According to DFT (PBEsol), tetragonal Al₂GaP₃ (I4̄m2, tetragonal) has a volume of 20.4 Å³/atom.
According to r²SCAN+rVV10, hexagonal TeW (P6₃/m, hexagonal) has a volume of 27.3 Å³/atom.
At the DFT (PBE) level, rhombohedral InO₃Sc (R3̄, rhombohedral) shows a volume of 12.7 Å³/atom.
At the r²SCAN+rVV10 level, rhombohedral FHOZn (R3m, rhombohedral) shows a volume of 10.0 Å³/atom. Experimentally, FHOZn (Pnma) has a volume of 9.38 Å³/atom (diffraction).